DFT results

When rhombohedral SrPt6Al12 (R-3m, no. 166) is calculated with r²SCAN, the bulk modulus is 123 GPa.
We ran r²SCAN on InGaN2 (Pmc21) and found that its frequency of the strongest IR mode is 487 cm⁻¹, its absolute infrared intensity of the most intense band is 1235 km/mol, its total infrared intensity is 3844 km/mol and its highest longitudinal-optic (LO) polar mode frequency is 683 cm⁻¹.
We ran r²SCAN on Zr3Rh2IrAl3 (P-62m) and found that its mean imaginary dielectric constant ε₂ due to interband transitions at wavelengths of 800 to 2500 nm is 31.
We ran LAK on hexagonal InGaSeTe (P-6m2, no. 187) and found that its conduction-band effective mass is 0.12 m_0.
We ran r²SCAN on hexagonal NbCrIr6 (P-6m2, no. 187) and found that its mean Cr spin magnetic moment including the spin polarization it induces is 1.3 μB.
We ran r²SCAN+U on monoclinic MnFeF5(10-2) (C2/c, no. 15) and found that its surface energy σ is 0.47 J/m².
We ran r²SCAN+rVV10 on tetragonal ZrNi2Al4Si(101) (I4/mmm, no. 139) (spin-unpolarized) and found that its work function φ is 4.55 eV.
We ran the study of adsorption in HSE06+D4 (starting from r²SCAN's structures) on gallium-I(100) and found that its adsorption energy of oxygen from HSE06 with the D4 dispersion correction is 0.33 eV.
When rhombohedral Sr7Al6HfO18 (R-3, no. 148) (carriers: electrons) is calculated with HSE, the min[E_CB2(k) − E_CB1(k)] for k near the CBM (HSE06) is 1.19 eV and the smallest HSE06 direct gap between the first and second conduction bands near the band edge (up to 5 eV) is 1.19 eV.
We ran r²SCAN shifted to the HSE06 gap on tetragonal Si2BAs (I-42d, no. 122) and found that its refractive index extrapolated to infinite wavelength is 3.23, its optical dielectric constant is 10.5, its RI at 589 nm is 3.53, its static electronic birefringence is 0.137, its birefringence (λ = 589 nm) is 0.189 and its energy at which direct absorption first reaches 1 per micrometre is 2.60 eV.
We ran HSEsol on α-TiAu and found that its mean atomic volume is 16.3 Å^3/atom. In experiments on TiAu (Pm-3m), the volume is 17.23 Å³/atom (diffraction).
When monoclinic Ba2SrTeO6(20-1) (C2/m, no. 12) (outermost layer half a plane of Sr, subsurface BaO2) is calculated with r²SCAN, the surface energy σ is 1.10 J/m².
When a missing sulfur atom in rhombohedral HgIn4P4S (R3m, no. 160) is calculated with r²SCAN+rVV10 with HSE06 band edges, the (2+/0) transition level above the valence band is 0.37 eV and the (2+/0) transition level below the conduction band is 0.80 eV.
When Sr2CuCrO3S (P4/nmm) is calculated with r²SCAN, the separation of the two highest valence bands in the VBM spin channel is 0.00 eV.
When orthorhombic CaCuMn2Tc4O12 (Immm, no. 71) is calculated with r²SCAN+U, the mean atomic volume is 10.9 Å^3/atom.
We ran PET-OMAD-S (machine-learned potential) on Ni5CuGa4 (P4/mmm) (-0.8% biaxial strain in the (001) plane) and found that its energy relative to the unstrained structure is 0.381 meV/atom and its half-trace of the in-plane stress tensor (compression negative) is -0.589 GPa.